Computed values

PON (phosphorus oxynitride) [C2] by HSE06 → theoretical min. direct gap 7.22 eV
AgHgAsS3 [Cc] by HSE06 → theoretical min. direct gap 2.24 eV [measured: optical gap 1.9 eV (at an unstated temperature)]
Bi2ReO6F [Cc] by HSE06 → theoretical min. direct gap 3.73 eV
Fe2TeF4 [I4/mmm] by r2SCAN+U → theoretical min. direct gap 1.45 eV